Laboratory data

compound, source, volume of the unit cell [Å³]
"PrOF (rhombohedral, R-3m, hexagonal axes, Z = 6)", lab-measured, 274
"Nb5Si3 (β, W5Si3 type, I4/mcm, Z = 4)", lab-measured, 510
"Os (hcp, P63/mmc, 2 atoms per cell, 293 K)", lab-measured, 28
"Ca4As3 (Pbam, Z = 8, 150 K, diffraction)", lab-measured, 1440
"Na2CuH4O4 (Pna21, Z = 4, diffraction)", lab-measured, 408
"HfB2 (P6/mmm, 3 atoms per cell, polycrystal, 91.4% dense, X-ray diffraction)", lab-measured, 29
"BaHCl (P4/nmm, 6 atoms per cell, diffraction)", lab-measured, 140
"Na5La(WO4)4 (I41/a, 104 atoms per cell, 300 K, powder XRD)", lab-measured, 1560
"La2Hf2O7 (Fd-3m, Z = 8, polycrystal, 295 K, synchrotron X-ray diffraction)", lab-measured, 1260
"TiNi2Al (Heusler, fully ordered, Fm-3m, 16 atoms per cell, Guinier X-ray powder diffraction)", lab-measured, 205
"BaV2Co2O8 (I41/acd, 104 atoms per cell, diffraction)", lab-measured, 1300
"TbOs2 (MgZn2 type (C14), P63/mmc, Z = 4)", lab-measured, 215
"PICl6 (P-421m, Z = 2, crystal structure determination)", lab-measured, 487
"NdPtSn (P-62m, Z = 3, Guinier X-ray powder diffraction)", lab-measured, 202
"Tm3Sc2Al3O12 (Ia-3d, Z = 8)", lab-measured, 1820
"BeTe (B3, F-43m, Z = 4)", lab-measured, 178